| Crystal | Space group | Case | experiment | Method | SCPH atomic volume at 300 K using a machine learning interatomic potential [Å³ per atom] | Vibrational entropy at 300 K by SCPH in a learned potential [J/(mol K)] |
|---|---|---|---|---|---|---|
| Na4SrC3N6 | Im-3m, No. 229 | temperature: 300 | - | PET-OMAD, anharmonic (SCPH), at 300 K, on a structure that the potential relaxed and DFT didn't | 14.76 | 336 |
| Ca3Al2N4 | C2/c | temperature: 300 | volume 13.42 Å³/atom (293 K, diffraction) | PET-OMAD, anharmonic (SCPH), at 300 K, on a structure that the potential relaxed and DFT didn't | 13.29 | 158.4 |
| Ta3BN2 | Immm | temperature: 300 | - | PET-MAD, anharmonic (SCPH), at 300 K, on a structure that the potential relaxed and DFT didn't | 11.26 | 142.8 |
| Au2CuAsO4 | P1, No. 1 | temperature: 300 | - | PET-OMAD, anharmonic (SCPH), at 300 K, on a structure that the potential relaxed and DFT didn't | 14.67 | 240.0 |
| YAl3B4O12 | R32 | temperature: 300 | volume 9.02 Å³/atom (diffraction) | PET-MAD, anharmonic (SCPH), at 300 K, on a structure that the potential relaxed and DFT didn't | 9.08 | 232 |
| Ag2SiSe3 | Cmc21, No. 36 | temperature: 300 | - | PET-OMAD, anharmonic (SCPH), at 300 K, on a structure that the potential relaxed and DFT didn't | 24.02 | 246.6 |
| Ag2Mg5Cd3Br18 | P321 | temperature: 300 | - | PET-OMAD, anharmonic (SCPH), at 300 K, on a structure that the potential relaxed and DFT didn't | 27.78 | 1212 |
| Sn2Bi2TlPTe4 | Cm, No. 8 | temperature: 300 | - | PET-OMat, anharmonic (SCPH), at 300 K, on a structure that the potential relaxed and DFT didn't | 33.73 | 527 |